DFT results

formula; space group; system; functional; remark; net magnetization [μ_B/atom]; measured
CuFe2Pt9; P4/mmm; -; r²SCAN; -; 0.77; -
Co4Ga3Ge; Im-3m; -; r²SCAN; the magnetic order is undecided; 0.00; -
CoPd7; I4/mmm; -; HSE06; not the ground state; 0.22; -
Al7Si5U4; I4/mmm; -; r²SCAN; -; 0.00; -
B2 ruthenium monoaluminide; -; -; r²SCAN; -; 0.00; -
EuH8La2; Immm; -; r²SCAN; -; 0.64; -
Pd33Se4; R3; -; r2SCAN+rVV10; the magnetic order is undecided; 0.09; -
CdEuGeS4; Ama2; -; PBE0; in its own antiferromagnetic order; 0.00; -
LiO4Pu; P21/c; -; r2SCAN+U; -; 0.00; -
K3Na3Nb8O35P5; R32; -; r²SCAN; -; 0.02; -
Co3Fe2Ge; P-3m1; uniaxial ε_[0001] = -3%, ε⊥ = 0; LDA; -; 1.68; -
VN; I4/mmm; -; r²SCAN; -; 0.00; -
hafnium(II) bromide; P63/mmc; -; HSE06+D3; -; 0.00; -
Ni2Pt8V; C2/m; -; r²SCAN; -; 0.17; -
rock-salt scandium monoselenide; -; -; r2SCAN+rVV10; -; 0.00; -
AgNi2S4V; P-42m; -; r²SCAN; -; 0.00; -
Co3Ge5Pr2; Ibam; -; r²SCAN; "4f moments left out; the magnetic order is undecided"; 0.09; saturation moment per atom 0.366 μB (single crystal, along c, 1.8 K, magnetization up to 7 T)
MnMoS4Cl; P4/nmm; -; HSE06; -; 0.00; -
B2 cobalt monosilicide; -; under biaxial strain of -0.75% in the (001) plane; r2SCAN+SOC; -; 0.45; -
PbTcI6; C2/m; -; r2SCAN+rVV10; -; 0.00; -
MgGaBi; P3m1; -; r2SCAN+rVV10; -; 0.00; -
Mn7Si3O14; P21; -; r²SCAN; -; 0.00; -
kesterite-type CZGS; -; -; r²SCAN; -; 0.00; -
Ba2Ca2Ga3; C2/m; -; r²SCAN; -; 0.05; -
RbNiBr3; P63/mmc; -; r2SCAN+U+rVV10; -; 0.00; -
Ba4FePu3O12; P-1; -; r2SCAN+U; -; 0.40; -
HfLa2O4; P3m1; -; r2SCAN+rVV10; the magnetic order is undecided; 0.07; -
MoO5Zn3; P1; -; r²SCAN; the magnetic order is undecided; 0.03; -
BaF5Mo; C2/c; -; r2SCAN+U; -; 0.00; -
AsCsS4Sb; P-1; -; r2SCAN+rVV10; -; 0.00; -
C18CdSi17Ta36; P-6m2; -; r²SCAN; -; 0.00; -
CaCu3Ni2; Cmmm; -; r²SCAN; -; 0.00; -